DFT results

* NaCl-type calcium telluride: GGA-PBEsol VRH Poisson's ratio 0.240, polycrystalline longitudinal sound velocity 4.093 km s⁻¹, transverse sound velocity vt of the polycrystalline aggregate 2.394 km s⁻¹, elastic-constant Debye temperature TD 251.3 K
* zinc-blende gallium phosphide (F-43m), -0.8% biaxial strain in the (001) plane: GGA-PBEsol VRH Poisson's ratio 0.250, polycrystalline longitudinal sound velocity 6.175 km s⁻¹, transverse sound velocity vt of the polycrystalline aggregate 3.564 km s⁻¹, elastic-constant Debye temperature TD 434.7 K [observed: unstrained GaP (F-43m): Poisson's ratio 0.31 (single crystal), longitudinal speed of sound 6.32 km/s (298 K), transverse speed of sound 3.75 km/s, Debye temperature 446 K (300 K)]
* ZnMgSSe (Pmm2), +0.8% biaxial strain in the (010) plane: GGA-PBEsol VRH Poisson's ratio 0.336, polycrystalline longitudinal sound velocity 4.898 km s⁻¹, transverse sound velocity vt of the polycrystalline aggregate 2.436 km s⁻¹, elastic-constant Debye temperature TD 287.9 K
* B2 AgY: PET-OMAD-S (machine-learned potential) VRH Poisson's ratio 0.320, polycrystalline longitudinal sound velocity 3.834 km s⁻¹, transverse sound velocity vt of the polycrystalline aggregate 1.971 km s⁻¹, elastic-constant Debye temperature TD 231.2 K
* rock-salt potassium chloride: GGA-PBE VRH Poisson's ratio 0.263, polycrystalline longitudinal sound velocity 3.890 km s⁻¹, transverse sound velocity vt of the polycrystalline aggregate 2.205 km s⁻¹, elastic-constant Debye temperature TD 228.7 K [observed: Poisson's ratio 0.277 (isotropic average of measured elastic constants), longitudinal speed of sound 3.915 km/s (NaCl structure, polycrystal, derived from elastic constants and density, VRH average), transverse speed of sound 2.187 km/s (rock salt, 295 K, Hill average from single-crystal elastic constants, ultrasonic pulse), Debye temperature 230 K (low-temperature value)]
* rock-salt rubidium chloride: GGA-PBEsol VRH Poisson's ratio 0.283, polycrystalline longitudinal sound velocity 3.109 km s⁻¹, transverse sound velocity vt of the polycrystalline aggregate 1.710 km s⁻¹, elastic-constant Debye temperature TD 173.4 K [observed: Poisson's ratio 0.268 (298.15 K), longitudinal speed of sound 3.094 km/s (rock salt, 300 K, Hill average from single-crystal stiffnesses, ultrasonic pulse), transverse speed of sound 1.658 km/s (isotropic speed), Debye temperature 165 K (calorimetric, low-temperature limit)]
* Ag (Fm-3m): GGA-PBEsol VRH Poisson's ratio 0.364, polycrystalline longitudinal sound velocity 3.958 km s⁻¹, transverse sound velocity vt of the polycrystalline aggregate 1.828 km s⁻¹, elastic-constant Debye temperature TD 240.1 K [observed: Poisson's ratio 0.354 (treated as isotropic solid), longitudinal speed of sound 3.6 km/s (approximate), transverse speed of sound 1690 m/s (fcc), Debye temperature 220 K (approximate value)]
* α-tin: GGA-PBEsol VRH Poisson's ratio 0.279, calculated Vickers hardness (empirical relation) 3.226 GPa, polycrystalline longitudinal sound velocity 3.518 km s⁻¹, transverse sound velocity vt of the polycrystalline aggregate 1.947 km s⁻¹, elastic-constant Debye temperature TD 197.5 K [observed: Debye temperature 210 K (gray, calorimetric, low-temperature limit); Sn (I41/amd): Vickers hardness 5 kgf/mm² (typical value), longitudinal speed of sound 3380 m/s (293 K), transverse speed of sound 1.67 km/s (293 K, isotropic solid); Sn (tetragonal, I41/amd): Poisson's ratio 0.33 (298 K)]